Calculated properties

crystal  symmetry  system  theory  remark  result  experimental value
CsAlF4  P-62m  at 300 K  DFT-r2SCAN  -  median mean free path of heat-carrying phonons 3.1 nm; median group velocity vg of the heat carriers 2.2 km s⁻¹; median τ of heat-carrying phonons 1.1 ps  -
KFeO6Cl  P312  -  DFT-PBEsol  -  softest optical mode frequency at q = 0 (negative if unstable) 101.0 cm-1  -
MnNi2Ir  P4/mmm  -  DFT-r2SCAN  -  DOS(EF) (with SOC) 0.98 per eV per atom; cohesive energy Ec including the spin-orbit interaction 4.86 eV atom⁻¹  -
ScNbFe4  F-43m  -  DFT-r2SCAN  -  unscreened Drude plasma energy 3.74 eV; energy of the lowest-lying plasmon 9.47 eV; localised surface plasmon Q factor (−ε1/ε2) for 633 nm light 0.05; percentage of solar radiation absorbed by an opaque slab 40 %; VLT (10 nm film) 17 %; average interband contribution to Im(ε) in the 800–2500 nm range 35  -
Mg2ZnO3  P-3m1  substitutional erbium on the zinc site (Er_Zn)  r2SCAN with HSE06 band edges  4f levels left out  transition level ε(+1/0) measured from the VBM 4.94 eV; transition level ε(+1/0) measured down from the CBM 0.02 eV  -
MgYGe  I4/mmm  -  AM05  -  softest optical mode frequency at q = 0 (negative if unstable) 97.13 cm-1  -
PdPBr3  C2/m  -  DFT-HSE06  -  theoretical band gap 2.15 eV  -
La2RhZn4Ga3  P-4m2  -  DFT-r2SCAN  -  principal EFG component Vzz at the La site -2.79 ×10²¹ V/m²; asymmetry parameter of the electric field gradient at La 0.96; La quadrupolar coupling magnitude 13.9 MHz; highest NQR transition frequency for La 2.69 MHz; principal EFG component Vzz at the Rh site 6.52 ×10²¹ V/m²; asymmetry parameter of the electric field gradient at Rh 0.00  -
alpha-divanadium pentoxide  Pmmn  -  rVV10  -  softest optical mode frequency at q = 0 (negative if unstable) 62.28 cm-1  -
WRh2Pd4  C2/m  -  DFT-r2SCAN  -  ε2 at 3 eV excluding the intraband (Drude) term 20; ε2 at 5 eV excluding the intraband (Drude) term 5.8  -
Y2PtGa2  -  (010) thin film, approximately 8 Å thick, indexed in the unit cell of the ordered structure  DFT-r2SCAN  -  DOS within ~0.2 eV of EF 0.564 states/eV per atom  -
Ba3O2Br2  C2/m  -  r2SCAN+rVV10  -  5p orbital population per Ba atom (occupied states) 6.0; mean energy of the filled barium 5p states measured from the valence band edge -11.25 eV; 2p orbital population per O atom (occupied states) 5.5; mean energy of the filled oxygen 2p states measured from the valence band edge -0.86 eV; 4p orbital population per Br atom (occupied states) 5.8; mean energy of the filled bromine 4p states measured from the valence band edge -2.85 eV  -
Li3Sb  Fm-3m  +3% biaxial strain in the (001) plane  DFT-PBEsol  -  mean atomic volume 17.6 A^3/atom  unstrained Li3Sb (Fm-3m): volume 17.64 Å³/atom (diffraction)
Sr3Mn2NbO9  P-3m1  -  r2SCAN+U  -  mean Bader atomic volume of strontium 15.5 Å³; mean Bader atomic volume of manganese 7.0 Å³; mean Bader atomic volume of niobium 8.6 Å³; mean Bader atomic volume of oxygen 12.3 Å³  -
LaY3Sc4O12  Pm  substitutional lead on the scandium site (Pb_Sc) (site 2 of 2), substituted fraction x = 1/8  DFT-r2SCAN  -  a-axis length 5.525 angstrom; unit-cell parameter b 8.058 angstrom; c-axis lattice parameter 5.788 angstrom; ⟨d⟩ from the doped site to its 6 NNs 2.287 angstrom; lattice volume change on a per-atom basis 2.815 %  -
K3BeF5  I4/mcm  -  DFT-HSE06  -  high-frequency relative permittivity 1.91; optical index n 1.38; linear birefringence 0.001; R (below Eg) 0.026; clamped-ion polarisability 7.48 Å³ per formula unit  -
Mn7Pb  Fm-3m  -  MS2  -  magnetization M 3.40 μB per atom  -
SrLa2O4  Fd-3m  -  DFT-r2SCAN  -  magnetization M 0.00 μB per atom  -
NiIrPt6  I4/mmm  -  DFT-r2SCAN  -  d ln μ/d ln V of the magnetic moment μ 1.48; modulus of hydrostatic compression 270 GPa  -
EuHfRh2  P4/mmm  -  DFT-r2SCAN  -  magnetization M 1.74 μB per atom  -
Fm-3m Au(110) on P63/mmc YCuO2(11-22), fit 3  -  -  r2SCAN+rVV10  -  shortest distance across the interface 2.18 angstrom; interfacial dipole 1.67 eV  -
bismuthinite (bismuth sulphide)  -  +0.75% (100) biaxial strain  GW (G0W0@r2SCAN)  -  theoretical lowest direct band-gap energy E_dir 1.921 eV  Bi2S3 (Pnma): smallest direct gap 1.7 eV (electrodeposited film)
Ag2Fe2ZrO5  P-1  -  r2SCAN+U  -  magnetization M 0.03 μB per atom  -
iron orthovanadate (FeVO4)  Cmcm  for T = 600 K  r2SCAN+U  -  lattice thermal conductivity along the a axis within a single 100 nm grain 4.7 W/m-K; b-axis lattice thermal conductivity of a single 100 nm grain 3.6 W/m-K; intragrain lattice thermal conductivity along c for a grain size of 100 nm 3.9 W/m-K  -
KLiZrCl6  P-31c  -  r2SCAN+rVV10  -  E_form -2.22 eV atom⁻¹  -
Sc3Ru2Au  Cmmm  -  DFT-PBEsol  -  mean atomic volume 16.7 A^3/atom  -
TiNb2Ir3  Cmmm  -  DFT-r2SCAN  -  average partial charge on titanium by Bader partitioning 1.52 e; average partial charge on niobium by Bader partitioning 1.26 e; average partial charge on iridium by Bader partitioning -1.35 e  -
ScHfPt4Si2  Amm2  neutral hafnium antisite on the platinum site (Hf_Pt) (site 2 of 2), relative to the pure elements, supercell of 32 atoms  MACE-MPA-0 (machine-learned potential)  -  formation energy 1.58 eV  -
TlMo3Te3  P63/m  -  HSE06 with spin–orbit coupling  -  Seebeck coefficient along a at zero doping and T = 300 K -6 μV/K; Seebeck coefficient along a at zero doping and T = 600 K -18 μV/K; Seebeck coefficient along a at zero doping and T = 900 K -34 μV/K; Seebeck coefficient Sc of the undoped material at 300 K 26 μV/K; Seebeck coefficient Sc of the undoped material at 600 K 8 μV/K; Seebeck coefficient Sc of the undoped material at 900 K 1 μV/K  -
ordered Mg0.5Zn0.5Se  Pmn21  holes  r2SCAN with spin–orbit coupling  -  S at carrier concentration 1e+18 cm⁻³ and T = 600 K 647 μV/K; S at carrier concentration 1e+19 cm⁻³ and T = 600 K 450 μV/K; S at carrier concentration 1e+20 cm⁻³ and T = 600 K 258 μV/K; S at carrier concentration 1e+21 cm⁻³ and T = 600 K 100 μV/K  -
ferric orthophosphate (FePO4)  P-1  -  r2SCAN+U  -  E_form -2.20 eV atom⁻¹  FePO4 (heterosite, Pnma): formation enthalpy -2.165 eV/atom
Lu3TlC  Pm-3m  lattice fixed to that of La3TlC  DFT (LDA)  -  DOS within ~0.2 eV of EF 0.160 states/eV per atom  -